[r²SCAN] tetragonal CrPd₂PtNi₄ (P4/mmm, tetragonal) (remark: not the ground state; doubtful): mean atomic volume = 13 Å³/atom
[r²SCAN] orthorhombic Y₂Sn₅ (Pmmn, orthorhombic): average on-site force constant of Y = 97 N/m, average on-site force constant of Sn = 82 N/m
[r²SCAN] orthorhombic Mg₃NiIn (Pmma, orthorhombic): distance between the nearest magnesium and nickel atoms = 2.62 Å, shortest In–In distance = 2.99 Å
[r²SCAN] rhombohedral Y₃Ir₇Ga₂ (R3̄m, rhombohedral) (remark: metallic, and in good metals electrons carry most of the heat): ratio of bulk modulus to shear modulus = 2.29, longitudinal speed of sound = 4.84 km/s, shear-wave speed c_s = 2.55 km/s, average acoustic velocity = 2.85 km/s, Debye temp. = 327 K, minimum lattice thermal conductivity = 0.82 W m-1 K-1
[r2SCAN+U] monoclinic Ni₄TiGeO₈ (Cm, monoclinic): largest atomic magnetic moment = 1.65 μ_B, net magnetization = 0.32 T, energy advantage of parallel spin alignment over the best alternative arrangement = -17 meV per magnetic atom
[r2SCAN+rVV10 with HSE06 band edges] K8At5Br3 (R-3m), Se on Br's site, in the growth that favours it most (remark: further charges may be stable): formation energy (E_F = E_g/2) = 0.69 eV
[HSE06] cubic Ti₆Sn₂O (Fm3̄m, cubic): mean atomic volume = 16 Å³/atom
[HSE06] amorphous Ga₄₀O₆₀ (at.%), O self-interstitial (Oᵢ) (remark: this method missed its lab check; a learned potential made the glass): SD of vertical charge transition level from E_VBM across defect sites (q: +1 → 0) = 0.61 eV, SD of vertical charge transition level from E_VBM across defect sites (q: -2 → -1) = 0.11 eV
[r2SCAN with HSE06 band edges] orthorhombic NaCuTiS₃ (Pnma, orthorhombic), Nb replacing Ti (Nb(Ti)), at the chemical potential limit most favorable to the defect: charge-state +1 formation energy (E_F at the VB maximum) = -0.17 eV, charge-state 0 formation energy (E_F at the VB maximum) = 0.36 eV
[r2SCAN+U] BaY2NiO5 (Immm): formation energy relative to the convex hull = 9 meV atom⁻¹, mass density = 6.11 g/cc
[r2SCAN+D3(BJ)] cinnabar-type mercuric oxide: lowest ω_opt(Γ) (< 0 if imaginary) = 39.79 cm-1, basal-plane (⊥ c) lattice thermal conductivity at T = 300 K = 1.527 W m-1 K-1
[r2SCAN with the gap of HSE06, with independent particles] monoclinic TaSbO₄ (P2₁/c, monoclinic): imaginary part of the film's refractive index at 365 nm = 0.00, real part of the film's complex refractive index at 365 nm = 2.33
[r²SCAN] monoclinic TaV₃B₄ (Cm, monoclinic), ordered variant in Cm: mean atomic volume = 10 Å³/atom
[HSE06] rhombohedral InGa₅B₂P₈ (R3m, rhombohedral), uniaxial strain ε = +1.6% along [0001]: calculated minimum direct band gap = 0.830 eV
[CHGNet 0.3.0 (machine-learned potential)] α-NaFeO2-type SrHfN₂ (R3̄m, rhombohedral), (0001) biaxial strain, ε = -1%: mean atomic volume = 14 Å³/atom
[r²SCAN] orthorhombic Sc₂AgSe (Cmcm, orthorhombic): bare conduction-electron plasma energy E_p = 3.21 eV, lowest principal unscreened plasma frequency = 1.89 eV, position of the lowest plasmon resonance = 11.06 eV, −ε′/ε″ (633 nm) = 0.27, solar absorptivity of the opaque material = 47 %, visible light transmittance of a 10 nm film = 49 %
[r2SCAN+rVV10] K3SrCe2S6 (C2/m): distance between the nearest cerium and sulfur atoms = 2.80 Å, distance between the nearest strontium and sulfur atoms = 2.97 Å, distance between the nearest potassium and sulfur atoms = 3.12 Å
[r²SCAN] NiMoN2 (P63/mmc): mean atomic volume = 9 Å³/atom
[r²SCAN] tetragonal BaPdSn₃ (I4mm, tetragonal): ε_2 at 0.5 eV excluding the intraband (Drude) term = 42, ε_2 at 0.75 eV excluding the intraband (Drude) term = 42, ε_2 at 1 eV excluding the intraband (Drude) term = 21, ε_2 at 1.25 eV excluding the intraband (Drude) term = 16, ε_2 at 1.5 eV excluding the intraband (Drude) term = 17, ε_2 at 2 eV excluding the intraband (Drude) term = 22
[mBEEF] tetragonal Rb₂AgHoF₆ (P4/mmm, tetragonal) (remark: doubtful: it includes the strain energy of another functional's geometry): formation energy from the elements = -3.1 eV/atom
[HSE06] monoclinic SrZn₂Cl₆ (C2/c, monoclinic): calculated E_g = 5.6 eV
[HSE06] orthorhombic Ni₂GeSe₄ (Pnma, orthorhombic): calculated E_g = 1.8 eV
[r²SCAN] hexagonal Sc₄NiC₂Bi (P6̄m2, hexagonal): ε_2 at 0.5 eV excluding the intraband (Drude) term = 51, ε_2 at 0.75 eV excluding the intraband (Drude) term = 35, ε_2 at 1 eV excluding the intraband (Drude) term = 13, ε_2 at 1.25 eV excluding the intraband (Drude) term = 8.8, ε_2 at 1.5 eV excluding the intraband (Drude) term = 11, ε_2 at 2 eV excluding the intraband (Drude) term = 16
[r2SCAN+D4] Hg2SSe (I41/amd), at 2 GPa: density of electronic states g(E) within roughly 0.2 eV on either side of the Fermi level = 0.447 states/eV per atom
[PBEsol + spin-orbit coupling] hP12-tungsten diboride: bulk resistivity at room temperature = 12 μΩ cm [observed: resistivity 23.49 μΩ cm (polycrystal, 295 K, four-point probe)]
[r2SCAN+rVV10 with HSE06 band edges] Fm-3m MgO(100) on R-3m NaScO2(10-14): valence band lineup (MgO measured from NaScO₂) = -0.0308 eV, conduction band lineup (MgO measured from NaScO₂) = 0.875 eV
[r2SCAN + spin-orbit coupling] β-potassium ditelluride, p-type conduction (remark: The undoped crystal's own electrons and holes change the coefficient by 10 μV/K or more up to 10¹⁹ per cm³ at 900 K, and the second set's often at heavier doping and lower temperature too. Those values hang on the gap, and on giving electrons and holes the same relaxation time. r2SCAN usually makes a gap too narrow. HSE06 gives these bands a gap of 1.19 eV): peak τ-scaled power factor σS²/τ at 300 K = 2.7 ×10¹⁰ W/(m K² s)
[r²SCAN] C54 titanium disilicide: square root of the per-axis mean-square displacement (MSD) of Ti at 298 K = 0.055 Å, square root of the per-axis mean-square displacement (MSD) of Si at 298 K = 0.070 Å
[r²SCAN] rhombohedral CaNiCuZn (R3m, rhombohedral): ε_2 at 0.5 eV excluding the intraband (Drude) term = 55, ε_2 at 0.75 eV excluding the intraband (Drude) term = 16, ε_2 at 1 eV excluding the intraband (Drude) term = 16, ε_2 at 1.25 eV excluding the intraband (Drude) term = 14, ε_2 at 1.5 eV excluding the intraband (Drude) term = 12, ε_2 at 2 eV excluding the intraband (Drude) term = 11
[r²SCAN] HfTiW (Imma): bare conduction-electron plasma energy E_p = 3.42 eV, lowest principal unscreened plasma frequency = 3.05 eV, position of the lowest plasmon resonance = 20.00 eV, solar absorptivity of the opaque material = 39 %, visible light transmittance of a 10 nm film = 16 %, spectral width of the indefinite-permittivity range = 0.00 eV
[r2SCAN+rVV10] La₂Hf₂O₇(110) [Fd3̄m] covered by CuGaS₂(110) [I4̄2d]: work of separation (WoS) = 0.784 J/m2, closest atomic contact across the interface = 1.86 Å, interface dipole (ID) = 1.55 eV
[r²SCAN] rhombohedral AgAsO₃ (R3̄, rhombohedral), neutral vacant O site (Va(O)), in the oxygen-rich limit: formation energy = 3.1 eV